Simulation summary

We ran r²SCAN on Y6C3Te2 (space group C2/m, No. 12) and found that its volume is 23.5 Å³/atom.
In experiments on BiBaBS4 (C2/m), the volume is 24.76 Å³/atom (293 K, diffraction). When BiBaBS4 (space group P21/m, No. 11) is calculated with r²SCAN, the volume is 23.3 Å³/atom.
We ran r²SCAN on Li20Si3P3S23Cl (space group Pm, No. 6) and found that its volume is 19.5 Å³/atom.
We ran rev-vdW-DF2 on SbAsTe3 (space group Cmc21, No. 36) and found that its volume is 31.3 Å³/atom.
Experimentally, BeI2 (I41/acd) has a volume of 33.01 Å³/atom (diffraction). When beta-beryllium iodide is calculated with B3LYP (remark: it relaxed far from the starting structure), the volume is 41.9 Å³/atom.
When Ni2NdSi2 (I4/mmm) is measured, the volume is 15.53 Å³/atom (diffraction). When Ni2NdSi2 (space group I4/mmm, No. 139) is calculated with r2SCAN+rVV10, the volume is 15.5 Å³/atom.
We ran r²SCAN on ZnPt2Rh2 (space group C2/m, No. 12) and found that its volume is 14.3 Å³/atom.
We ran GGA-PBEsol on Bi4As3Se (space group Pm, No. 6) and found that its volume is 27.0 Å³/atom.
When Mg2CuGaSe4 (space group I-4) (at 6 GPa) is calculated with r²SCAN, the volume is 22.0 Å³/atom.
When NiCoSi2 (space group P21/m, No. 11) (superlattice, 2/2 stacking) is calculated with PET-OMat-S (machine-learned potential), the volume is 11.4 Å³/atom.
Measurements on Mg2GeO4 (Fd-3m) at ambient pressure find a volume of 10.01 Å³/atom (diffraction). When gamma-magnesium orthogermanate (P = 5 GPa) is calculated with MACE-MPA-0+D3(BJ) (machine-learned potential), the volume is 10.0 Å³/atom.
We ran r²SCAN on Sr2Cu3InGe4 (space group P-4m2) and found that its volume is 19.8 Å³/atom.
When Cu3FeRh4O9 (space group P-6m2) is calculated with r2SCAN+U+rVV10, the volume is 11.5 Å³/atom.
When PaScK2Se4 (space group P2/m, No. 10) is calculated with r2SCAN+rVV10, the volume is 27.4 Å³/atom.
We ran OFR2 on NiTa3 (space group Pm-3n, No. 223) and found that its volume is 16.1 Å³/atom.
We ran BEEF-vdW on HfReSe2Te2 (space group P-6m2) and found that its volume is 26.6 Å³/atom.